[experimental] ThO2 (thorianite, Fm-3m, Z = 4): unit-cell volume = 177.5 Å³
[experimental] TaC (Fm-3m, Z = 4, diffraction): unit-cell volume = 88.36 Å³
[experimental] B13N2 (R-3m, hexagonal axes, Z = 3, polycrystal, X-ray diffraction): unit-cell volume = 316.2 Å³
[experimental] SmFeO3 (Pnma, 20 atoms per cell, 296 K, diffraction): unit-cell volume = 232.7 Å³
[experimental] In3Te4 (hR7, R-3m, hexagonal axes, 21 atoms per cell): unit-cell volume = 645.8 Å³
[experimental] C (cubic, Fd-3m, 8 atoms per cell, 298 K): unit-cell volume = 45.5 Å³
[experimental] CoS (NiAs type, P63/mmc, 4 atoms per cell): unit-cell volume = 51.05 Å³
[experimental] Cs2ZrCl6 (Fm-3m, 36 atoms per cell, 300 K, powder X-ray diffraction): unit-cell volume = 1136 Å³